At the r2SCAN shifted to the HSE06 gap level, β-Al2TiO5 (Cmcm) shows a static index of refraction (electronic only) of 1.91, an electronic dielectric constant of 3.66, an optical constant n at 589 nm of 1.95, a birefringence Δn at long wavelengths of 0.102, a Δn at 589 nm of 0.110 and an Abbe number Vd of 34. Measurements on it find a refractive index of 1.98 (orthorhombic, at 589 nm, least principal value).
At the r2SCAN with HSE06 band edges level, a N interstitial (N_i) in beta-calcium nitride shows a zero-phonon transition energy for hole capture by the q = 0 defect of 1.13 eV and a ΔEb (classical, nonradiative hole capture, q = 0) of 0.09 eV.
According to r2SCAN, K2LiCoH6 (P-3m1) (T = 300 K) has a median group velocity vg of the heat carriers in the direction of maximum thermal conductivity of 3.7 km/s and a median phonon lifetime (heat-carrying modes, κ_max direction) of 8.8 ps.
At the r2SCAN level, the (010) surface of Fe13Ge2 (C2/m) shows a WF of 4.70 eV.
According to r2SCAN+rVV10, Co3Ni3Si4 (Pmm2) has a DOS near EF (about ±0.4 eV) of 0.543 states/eV per atom, a spin polarisation in the vicinity of the Fermi level of -22.27 % and a maximum spin magnetic moment on a single atom of 1.320 μ_B.
According to r2SCAN+U, M'-LuTaO4 (P2/c) has a shear modulus μ of 70 GPa and a Young's modulus E of 180 GPa.
According to r2SCAN, LiBrO4·H2O (C2/c) has a B/G of 1.61, a speed of sound (longitudinal) of 4.21 km/s, a transverse sound velocity of 2.46 km/s, an average sound velocity of 2.72 km/s, a Debye temperature (ΘD) of 366 K and a lower limit of lattice thermal conductivity of 1.0 W/(m K).
At the r2SCAN+rVV10 level, Nb2WTe4Se2 (R3m) shows a mass density of 7.65 g cm⁻³.
According to r2SCAN+rVV10, the (210) surface of LiCaSb (Pnma) has a surface IP of 4.32 eV.
At the r2SCAN with HSE06 band edges level, Mg on Si's site in MgSiP2 (Pna21) (in the growth that favours it most) (remark: further charges may be stable) shows a formation energy E_f of the defect with charge -1 for a Fermi level at the top of the valence band of 3.37 eV and a formation energy E_f of the defect with charge -2 for a Fermi level at the top of the valence band of 4.28 eV.
According to PBEsol, Zr2IrNi3Si4 (P-4m2) ((001) in-plane biaxial strain of +0.5%) has a DOS near EF (about ±0.2 eV) of 0.396 states/eV per atom.
According to r2SCAN with spin–orbit coupling, G-phase Hf6Co7Al16 has a Hf orbital moment for magnetization along the a axis of -0.023 μ_B.
According to r2SCAN, SmPtAs (P6_3/mmc) has a highest phonon energy ħω_max of 30 meV.
At the r2SCAN+rVV10 on a learned potential's paths level, migration of the S vacancy in stibnite-type bismuth trisulfide (ion charge: -2, path: the easiest) shows a diffusion energy barrier of 0.51 eV.
According to r2SCAN+rVV10 with HSE06 band edges, Tb-site Cr (CrTb) in BaTb2S4 (Pnma) (growth environment most conducive to this defect, lattice site 4c (0.08, 0.25, 0.9)) (remark: further charges may be stable) has a formation energy E_f of the defect with charge 0 for a Fermi level at the top of the valence band of 0.76 eV and a formation energy E_f of the defect with charge -1 for a Fermi level at the top of the valence band of 3.12 eV.
At the r2SCAN level, glassy Si0.88Zr0.12O0.29N1.14 (remark: a learned potential made the glass) shows a static relative permittivity of 9.300.
According to LDA, AlN (aluminum nitride) (P4_2/mnm) ((110) in-plane biaxial strain of +2%) has a V/N of 10.9 A^3/atom. As measured, unstrained AlN (P63mc) has a volume of 10.43 Å³/atom (diffraction).
According to r2SCAN+rVV10, Bi3Sb (R3m) has a shear modulus μ of 18.7 GPa, a Young's modulus E of 47.7 GPa, a transverse contraction ratio of 0.28, a mass density of 9.06 g cm⁻³, a bulk modulus (K) of 32.5 GPa and a universal anisotropy factor AU of 2.4.
At the r2SCAN level, SrBiSbO6 (P-31c) (T = 600 K) shows a phonon thermal conductivity along the a axis of 4.0 W/(m K), a b-axis lattice thermal conductivity of 4.0 W/(m K) and a lattice thermal conductivity κl in the c direction of 1.8 W/(m K).
At the rVV10 level, hexagonal graphite (carbon) shows a lowest optical phonon frequency at Γ (imaginary shown as negative) of 55.30 cm⁻¹.
At the r2SCAN+rVV10 level, CsCuCrTe2Se (P2_1/m) shows a net magnetization of 0.45 μB per atom.
According to r2SCAN+rVV10, PbC2O4 (P-1) has a shear modulus μ of 15.0 GPa, a Young's modulus E of 38.9 GPa, a transverse contraction ratio of 0.30, a mass density of 5.47 g cm⁻³, a bulk modulus (K) of 26.3 GPa and a universal anisotropy factor AU of 7.1.
At the r2SCAN level, neutral antisite Cu on the Ni sublattice (CuNi) in Y2Ni2Cu3 (C2/m) (vs. pure elements, 28 atoms/cell) shows a defect formation enthalpy ΔHf of 0.09 eV.
At the r2SCAN with HSE06 band edges level, interstitial Po in PoO2 (Fm-3m) shows a number of unpaired spins in charge state +6 of 0.00, a number of unpaired spins in charge state +5 of 1, a number of unpaired spins in charge state +4 of 0.00 and a number of unpaired spins in charge state +2 of 0.00.
At the r2SCAN+rVV10 level, the (0001) surface of beta-GaSe (P63/mmc) (ending in Se over Ga, from the bulk band edges) shows a surface electron affinity of 3.84 eV. In the lab, GaSe (phase not stated) shows a surface electron affinity of 3.35 eV.
According to HSE06, BaSrNp2O6 (Cmmm) has a calculated band-gap energy of 2.96 eV.
At the r2SCAN level, Sc2IrGa3 (Fmmm) shows a DOS at EF of 0.41 per eV per atom.
According to WC, PdIn (Pm-3m) ((111) in-plane biaxial strain of -2%) has a DOS near EF (about ±0.2 eV) of 0.339 states/eV per atom, a mean magnitude of the group velocity on the Fermi surface of 10.28 10⁵ m/s, a strain energy per atom of 10.00 meV atom⁻¹ and a direction-averaged in-plane stress σip (positive for tension) of -4.497 GPa.
At the r2SCAN+D3(BJ) level, ZrS2Br2 (C2/m) shows a V/N of 26.4 A^3/atom.
According to r2SCAN, Mg2Au4Al3 (Cmce) has a lightness (L*) of 83, a CIE 1976 a* coordinate of 5, a CIELAB b* of 3 and a metric chroma C*ab of 6.
At the r2SCAN+rVV10 level, In5As3S3 (Pmm2) (T = 300 K) shows a 3rd-order/2nd-order force ratio in percent for thermal displacements with classical statistics of 19, a percentage contribution of four-phonon processes to the scattering of heat-carrying phonons of 31 and a percentage of lattice thermal conductivity from wave-like tunnelling of 2.
At the r2SCAN+rVV10 level, KLiCa2Cl6 (R3) shows an electron effective mass of 0.48 m0.